DFT results

formula & space group & system & method & result & experiment \\
\hline
hexagonal Nb-Zn-Al compound Nb2ZnAl3 & No. 194 & - & PBEsol & elastic constant C33 306.9 GPa; elastic constant C44 99.75 GPa; Voigt-Reuss-Hill Poisson ratio ν_VRH 0.217; speed of sound (longitudinal, polycrystalline) 6.983 km/s; speed of sound (shear waves, polycrystal) 4.199 km/s; θD from elastic constants 557.8 K & - \\
KTaO3 & Pm-3m & - & r2SCAN & elastic constant C33 462 GPa; elastic constant C44 108 GPa; elastic constant C66 108 GPa & C44 = 99 GPa (cubic perovskite, single crystal, Brillouin scattering) \\
rhombohedral W-Ag compound WAg5 & No. 155 & - & SOGGA & elastic constant C33 248.1 GPa; elastic constant C44 30.42 GPa; Voigt-Reuss-Hill Poisson ratio ν_VRH 0.367; speed of sound (longitudinal, polycrystalline) 4.220 km/s; speed of sound (shear waves, polycrystal) 1.935 km/s; θD from elastic constants 256.9 K & - \\
tetragonal BeCdGeO4 & No. 82 & - & PBEsol & elastic constant C33 103.1 GPa; elastic constant C44 54.32 GPa; Voigt-Reuss-Hill Poisson ratio ν_VRH 0.307; speed of sound (longitudinal, polycrystalline) 5.660 km/s; speed of sound (shear waves, polycrystal) 2.989 km/s; θD from elastic constants 434.7 K & - \\
Nb4AlC3 & P63/mmc & - & revPBE+D3 & elastic constant C33 378 GPa; elastic constant C44 188 GPa; elastic constant C66 162 GPa & - \\
tetragonal calcium tin oxide Ca2SnO4 & No. 139 & at 16 GPa & WC & elastic constant C33 369.3 GPa; elastic constant C44 62.70 GPa; Voigt-Reuss-Hill Poisson ratio ν_VRH 0.312; speed of sound (longitudinal, polycrystalline) 7.892 km/s; speed of sound (shear waves, polycrystal) 4.124 km/s; θD from elastic constants 590.2 K & - \\
rock-salt SrSe & No. 225 & - & vdW-DF-cx & elastic constant C33 109 GPa; elastic constant C44 21.0 GPa; elastic constant C66 21.0 GPa & - \\
rutile MgF2 & No. 136 & - & r²SCAN+D3 & elastic constant C33 212 GPa; elastic constant C44 57.5 GPa; elastic constant C66 105 GPa & C33 = 201 GPa (single crystal), C44 = 55.2 GPa (single crystal, 298 K, ultrasonic pulse), C66 = 97.8 GPa (single crystal, 298 K, ultrasonic pulse) \\
SrAuCuSi2 & I-4m2 & - & PBEsol & elastic constant C33 177.3 GPa; elastic constant C44 62.64 GPa; Voigt-Reuss-Hill Poisson ratio ν_VRH 0.268; speed of sound (longitudinal, polycrystalline) 4.782 km/s; speed of sound (shear waves, polycrystal) 2.693 km/s; θD from elastic constants 339.6 K & - \\
tetragonal ordered Si0.875Sn0.125 & No. 121 & - & r2SCAN & elastic constant C33 149.4 GPa; elastic constant C44 73.24 GPa; Voigt-Reuss-Hill Poisson ratio ν_VRH 0.217; empirically predicted hardness HV 9.227 GPa; speed of sound (longitudinal, polycrystalline) 7.479 km/s; speed of sound (shear waves, polycrystal) 4.495 km/s & - \\
rhombohedral gallium rhodium fluoride GaRhF6 & No. 148 & - & PBEsol & elastic constant C33 118.2 GPa; elastic constant C44 66.13 GPa; Voigt-Reuss-Hill Poisson ratio ν_VRH 0.178; speed of sound (longitudinal, polycrystalline) 4.487 km/s; speed of sound (shear waves, polycrystal) 2.807 km/s; θD from elastic constants 405.5 K & - \\
trigonal Hf-Ta-Fe compound HfTaFe4 & No. 164 & - & r2SCAN & elastic constant C33 325.3 GPa; elastic constant C44 80.95 GPa; highest spin moment of any atom 2.582 μB; Voigt-Reuss-Hill Poisson ratio ν_VRH 0.260; speed of sound (longitudinal, polycrystalline) 5.090 km/s; speed of sound (shear waves, polycrystal) 2.899 km/s & - \\
bcc Ta & - & - & SCAN & elastic constant C33 285 GPa; elastic constant C44 52.7 GPa; elastic constant C66 52.7 GPa & C44 = 82.5 GPa (at 25 °C, by ultrasonic pulse superposition, on a single crystal) \\
tetragonal CH4N2S & No. 129 & - & r²SCAN+D3(BJ) & elastic constant C33 57.27 GPa; elastic constant C44 5.94 GPa; Voigt-Reuss-Hill Poisson ratio ν_VRH 0.334 & - \\
triclinic NaSi3BO8 & No. 2 & - & r²SCAN+rVV10 & elastic constant C33 124 GPa; elastic constant C44 60.1 GPa; elastic constant C66 40.4 GPa & - \\
MgCr2O4 & Cmcm & - & AM05 & elastic constant C33 374 GPa; elastic constant C44 118 GPa; elastic constant C66 124 GPa & - \\